DFT results

According to r2SCAN+rVV10 with HSE06 band edges, Fm-3m CaO(100) on P42/mnm MgF2(100) has a valence offset (film less substrate) of 5.06 eV and a conduction offset (film less substrate) of 0.735 eV.
According to DFT (r2SCAN), Rb2ZrF6 (P-3m1) has a highest polar longitudinal frequency of 582 cm-1.
At the HSEsol level, Ti3Mo5 (C2) shows a calculated band gap of 0.00 eV.
At the DFT (r2SCAN) level, Ba2Ni5Ge4 (C2/m) shows a superconducting temperature at other mu star (0.10) of 2.3 K and a superconducting temperature at other mu star (0.16) of 1.0 K.
At the DFT (r2SCAN) level, Sr6Ru3O14 (P3) shows a shear modulus of 23.8 GPa, a Young's modulus of 62.3 GPa, a Poisson ratio of 0.31, a density of 4.90 g/cm³, a hydrostatic bulk modulus of 52.4 GPa and a universal anisotropy index of 2.1.
At the DFT (r2SCAN) level, Mg8InGa2 (C2/m) shows a states at the Fermi level per eV per atom of its element (In 5s) of 0.049, a states at the Fermi level per eV per atom of its element (In 5p) of 0.58, a states at the Fermi level per eV per atom of its element (Ga 4s) of 0.044 and a states at the Fermi level per eV per atom of its element (Ga 4p) of 0.46.
At the DFT (PBEsol) level, Y3Cd2Ag (P4/mmm) (remark: without LO-TO splitting) shows a highest zone-center phonon of 146 cm-1.
At the DFT (r2SCAN) level, Mg2CuAlSe4 (I-42m) (biaxial ε∥ = +1.5%, (100) plane) shows a lowest optical phonon at the zone centre (negative if imaginary) of 68.69 cm⁻¹.
According to r2SCAN + spin-orbit coupling, electrons as charge carriers in NaBC6H3F5 (P21) has a Seebeck coefficient at 600 K (doping 1e+18 per cm³) of -537 μV/K, a Seebeck coefficient at 600 K (doping 1e+19 per cm³) of -340 μV/K and a Seebeck coefficient at 600 K (doping 1e+20 per cm³) of -156 μV/K.
At the hybrid DFT (HSE06) level, the BaFeN2 (0 1 0) surface (Cmce) (terminated by Ba over 2 N, from the bulk band edges) (remark: The ionisation energy lies outside the usual range, so it may be wrong) shows a surface electron affinity of 0.26 eV.
According to DFT (r2SCAN), MgRhAg (P3m1) has a colour CIELAB (L*) of 79, a colour CIELAB (a*) of -1, a colour CIELAB (b*) of 3 and a colour CIELAB (C*) of 4.
According to DFT (r2SCAN), La3As2S (Immm) has a magnetic moment of 0.00 μB/atom.
At the r2SCAN+rVV10 and r2SCAN level, BaAg2SiSe2S2 (C2) shows a strongest Raman line of 304 cm-1, a strongest Raman line percent of area of 37, a strongest Raman line efficiency of 1000 ×10⁻⁹ per cm per sr, a total Raman efficiency of 2800 ×10⁻⁹ per cm per sr and a mean electronic permittivity of 6.18.
According to r2SCAN+rVV10, C14H10N2O9Re2 (P-1) has a formation energy of -0.46 eV/atom.
According to DFT (r2SCAN), NaZr2(PO4)3 (R-3c) has a formation energy of -2.95 eV/atom.
According to DFT (r2SCAN), Ca2Pt4GaAl3 (P-4m2) has a mean Bader charge (Ca) of 1.46 e, a mean Bader charge (Pt) of -2.27 e, a mean Bader charge (Ga) of 0.46 e and a mean Bader charge (Al) of 1.90 e.
At the r2SCAN-L level, RbAgI2 (I-4m2) shows a hole mass (harmonic mean over directions) of 0.796 m_e.
According to r2SCAN+rVV10, K4TiS4 (P42/nmc) has a calculated least direct gap of 2.90 eV.
According to DFT (r2SCAN), the IrGe (0 1 0) surface (Pnma) has a work function of 4.82 eV.
According to DFT (r2SCAN), Co4AuSe8 (F-43m) has a shear modulus of 17.6 GPa, a Young's modulus of 49.0 GPa, a Poisson ratio of 0.39, a density of 6.95 g/cm³, a hydrostatic bulk modulus of 73.3 GPa and a universal anisotropy index of 0.16.
At the r2SCAN+rVV10 level, Te2Se (P63/mmc) shows a states at Fermi level with spin-orbit coupling of 0.12 per eV per atom.
At the r2SCAN+rVV10 level, ZrTeS2 (P21/m) (at 600 K) shows a lattice thermal conductivity within one 100 nm grain (a) of 3.0 W/(m K), a lattice thermal conductivity within one 100 nm grain (b) of 3.6 W/(m K) and a lattice thermal conductivity within one 100 nm grain (c) of 0.44 W/(m K).
According to HSEsol, the ZrPd5Zn4 (1 0 1) surface (P4/mmm) (11.8 Å thick film) (remark: doubtful) has a work function of 4.20 eV.
At the TM level, K3P (P63/mmc) shows a formation energy of -0.24 eV/atom.
At the DFT (r2SCAN) level, CmPdCuSi2 (I-4m2) shows a resistivity times mean free path along worst axis of 19.0 ×10⁻¹⁶ Ω m².
According to MACE-MPA-0 (machine-learned potential), V4Mn3 (R-3m) has a bulk modulus of 206 GPa.
At the r2SCAN+rVV10 level, Tl2ZrI5Cl (I4mm) shows an energy above hull of 50 meV/atom, a cohesive energy of 3.18 eV/atom, a density of 5.64 g/cm³ and a formation energy with spin-orbit coupling of -0.992 eV/atom.
According to DFT (r2SCAN), La2PtCuGe4 (Amm2) has a bulk modulus of 97 GPa.
At the MS2 level, orthorhombic CsPbBr3 (Pnma) shows a bulk modulus of 19 GPa. As measured, CsPbBr3 (Pnma) has a bulk modulus of 17.5 GPa (orthorhombic perovskite, 300 K, high-pressure synchrotron powder XRD).
According to DFT (r2SCAN), Sr2EuV2O8 (R-3m) has a magnetisation of 0.45 T.
According to r2SCAN+rVV10, YTe2Se (Cmcm) (remark: metallic, and in good metals electrons carry most of the heat) has an electronic thermal conductivity by Wiedemann Franz at 300 K (r2SCAN) of 38 W/(m K), a bulk over shear modulus of 1.86, a longitudinal sound speed of 3.68 km/s, a transverse sound speed of 2.06 km/s, a mean sound speed of 2.29 km/s, a Debye temperature of 225 K and a minimum lattice thermal conductivity of 0.47 W/(m K).
According to DFT (r2SCAN), CaScNi2Al4 (Amm2) (remark: metallic, and in good metals electrons carry most of the heat) has an electronic thermal conductivity by Wiedemann Franz at 300 K of 33 W/(m K), a bulk over shear modulus of 1.53, a longitudinal sound speed of 6.56 km/s, a transverse sound speed of 3.88 km/s, a mean sound speed of 4.29 km/s, a Debye temperature of 498 K and a minimum lattice thermal conductivity of 1.2 W/(m K).